When iron(II) tungstate (FeWO4) [No. 60] is calculated with HSE06 hybrid DFT, the largest absolute integrated magnetization in any Fe atomic sphere is 3.47 μB. In the lab, FeWO4 (P2/c) shows an ordered moment of 4.75 μB (for Fe, 30 K, neutron powder diffraction). When Mo2MgLa4O12 [No. 2] is calculated with HSE06 hybrid DFT, the largest absolute integrated magnetization in any Mo atomic sphere is 0.48 μB. We ran HSE06 hybrid DFT on VMgCs2Cl6 [No. 164] and found that its largest absolute integrated magnetization in any V atomic sphere is 2.48 μB. When CdHg3Cs2F12 [No. 166] is calculated with HSE06 hybrid DFT, the largest absolute integrated magnetization in any Hg atomic sphere is 0.21 μB and the largest absolute integrated magnetization in any F atomic sphere is 0.14 μB. When Mn3CuO8 [No. 166] is calculated with HSE06 hybrid DFT, the largest absolute integrated magnetization in any Mn atomic sphere is 2.64 μB, the largest absolute integrated magnetization in any Cu atomic sphere is 0.52 μB and the largest absolute integrated magnetization in any O atomic sphere is 0.25 μB. When RaCoS2O8 [No. 2] is calculated with HSE06 hybrid DFT, the largest absolute integrated magnetization in any Co atomic sphere is 2.65 μB. When Cr5O9 [No. 2] is calculated with HSE06 hybrid DFT, the largest absolute integrated magnetization in any Cr atomic sphere is 2.22 μB and the largest absolute integrated magnetization in any O atomic sphere is 0.26 μB. When FePoBr6 [No. 2] is calculated with HSE06 hybrid DFT, the largest absolute integrated magnetization in any Fe atomic sphere is 3.65 μB. When FeGe2F6 [No. 15] is calculated with HSE06 hybrid DFT, the largest absolute integrated magnetization in any Fe atomic sphere is 3.51 μB. When OsMnSb2O6 [No. 14] is calculated with HSE06 hybrid DFT, the largest absolute integrated magnetization in any Mn atomic sphere is 4.24 μB and the largest absolute integrated magnetization in any Os atomic sphere is 0.97 μB. We ran HSE06 hybrid DFT on GaNiBO4 [No. 63] and found that its largest absolute integrated magnetization in any Ni atomic sphere is 1.73 μB. We ran HSE06 hybrid DFT on IrCaF6 [No. 225] and found that its largest absolute integrated magnetization in any Ir atomic sphere is 0.54 μB. When Ni2Fe3TiP6O24 [No. 146] is calculated with HSE06 hybrid DFT, the largest absolute integrated magnetization in any Fe atomic sphere is 4.03 μB and the largest absolute integrated magnetization in any Ni atomic sphere is 1.77 μB. When Sr2AsN2 [No. 12] is calculated with HSE06 hybrid DFT, the largest absolute integrated magnetization in any N atomic sphere is 0.15 μB. We ran HSE06 hybrid DFT on Ni3Na2F8 [No. 12] and found that its largest absolute integrated magnetization in any Ni atomic sphere is 1.76 μB. When Ba2TiMoO6 [I4/mmm] is calculated with HSE06 hybrid DFT, the largest absolute integrated magnetization in any Mo atomic sphere is 1.01 μB. We ran HSE06 hybrid DFT on NiGaCrO4 [Imma] and found that its largest absolute integrated magnetization in any Cr atomic sphere is 2.46 μB and its largest absolute integrated magnetization in any Ni atomic sphere is 1.70 μB. When Ca3V2O7 [Cm] is calculated with HSE06 hybrid DFT, the largest absolute integrated magnetization in any V atomic sphere is 0.77 μB. We ran HSE06 hybrid DFT on FeMn5O12 [No. 12] and found that its largest absolute integrated magnetization in any Mn atomic sphere is 2.69 μB and its largest absolute integrated magnetization in any Fe atomic sphere is 1.95 μB. We ran HSE06 hybrid DFT on RuOF [No. 84] and found that its largest absolute integrated magnetization in any Ru atomic sphere is 0.51 μB and its largest absolute integrated magnetization in any O atomic sphere is 0.11 μB. When Ti3Cr2Ca3O12 [No. 230] is calculated with HSE06 hybrid DFT, the largest absolute integrated magnetization in any Cr atomic sphere is 2.47 μB. We ran HSE06 hybrid DFT on RhMnCa2O6 [No. 12] and found that its largest absolute integrated magnetization in any Mn atomic sphere is 2.59 μB and its largest absolute integrated magnetization in any Rh atomic sphere is 0.56 μB. We ran HSE06 hybrid DFT on CaGa2VO6 [C2/c] and found that its largest absolute integrated magnetization in any V atomic sphere is 0.74 μB. When NiAgF4 [No. 65] is calculated with HSE06 hybrid DFT, the largest absolute integrated magnetization in any Ni atomic sphere is 1.71 μB and the largest absolute integrated magnetization in any Ag atomic sphere is 0.62 μB. When Ti3ICl7 [Cm] is calculated with HSE06 hybrid DFT, the largest absolute integrated magnetization in any Ti atomic sphere is 1.14 μB. When FeMnLa2O6 [No. 12] is calculated with HSE06 hybrid DFT, the largest absolute integrated magnetization in any Fe atomic sphere is 3.98 μB and the largest absolute integrated magnetization in any Mn atomic sphere is 3.35 μB. We ran HSE06 hybrid DFT on Cu2Sr2Cl7 [No. 12] and found that its largest absolute integrated magnetization in any Cu atomic sphere is 0.36 μB and its largest absolute integrated magnetization in any Cl atomic sphere is 0.11 μB. We ran HSE06 hybrid DFT on Ta6Al8O27F [No. 1] and found that its largest absolute integrated magnetization in any O atomic sphere is 0.67 μB. We ran HSE06 hybrid DFT on BiV5O10 [C2/m] and found that its largest absolute integrated magnetization in any V atomic sphere is 1.45 μB. We ran HSE06 hybrid DFT on Os2ErK3O9 [No. 164] (remark: 4f moments left out) and found that its largest absolute integrated magnetization in any Os atomic sphere is 0.65 μB. When TaNi3Se4 [P-43m] is calculated with HSE06 hybrid DFT, the largest absolute integrated magnetization in any Ni atomic sphere is 0.94 μB. We ran HSE06 hybrid DFT on C12H28Cl2CuN4O10 [No. 2] and found that its largest absolute integrated magnetization in any Cu atomic sphere is 0.66 μB.